Calculated properties

Compound	Space group	System	lab value	Functional	Volume [Å³ per atom]
Co<sub>7</sub>Rh	Fm-3m, no. 225	under biaxial strain of +4.5% in the (001) plane	-	PET-OMat-S (machine-learned potential)	11.7
InRbSe	Cmcm, no. 63	+2% [010] uniaxial strain	-	r2SCAN meta-GGA	34.3
Pt<sub>3</sub>Ba	R-3m, no. 166	-4.5% [11-20] uniaxial strain	-	r²SCAN+SOC	23.9
Al<sub>7</sub>P<sub>4</sub>Sb<sub>3</sub>	R3m, no. 160	-	-	MACE-MPA-0 (machine-learned potential)	24.1
Pu<sub>2</sub>NaRb<sub>3</sub>O<sub>9</sub>	P-3m1, no. 164	-	-	r²SCAN+U	16.0
GaCuSc	Pnma, no. 62	-	-	r2SCAN meta-GGA	16.4
AlGaZnO<sub>4</sub>	Imma, no. 74	-	-	r2SCAN meta-GGA	9.9
Pa<sub>2</sub>H<sub>2</sub>SeS<sub>2</sub>	R-3m, no. 166	-	-	r²SCAN+rVV10	19.0
Pt<sub>12</sub>PdNi<sub>3</sub>	P4/mmm, no. 123	-	-	r2SCAN meta-GGA	14.5
Ni<sub>2</sub>CaSr<sub>3</sub>	C2/m, no. 12	-	-	r²SCAN+rVV10	34.3
scheelite zirconium orthogermanate	-	-	volume = 10.41 Å³/atom (diffraction)	r2SCAN meta-GGA	10.5
AlScYbSi<sub>2</sub>	P4<sub>2</sub>/mnm, no. 136	-	-	r2SCAN meta-GGA	18.6